Calculated properties

Ca₃ZnMnO₆ (space group R-3c) | r2SCAN+U | Néel temperature: 16 K | mean-field transition temperature TMF: 25 K | TCW: -20 K | spin wave (SW) bandwidth WSW: 4.6 meV | largest spin-wave velocity: 2.7 km/s | lowest magnon velocity: 1.3 km/s; vs experiment: Néel temperature = 25 K (by susceptibility and heat capacity, on a polycrystal), Curie-Weiss temperature = -47 K (from a Curie–Weiss fit), highest magnon energy = 5 meV (roughly, at 5 K, by inelastic neutron scattering, on a powder)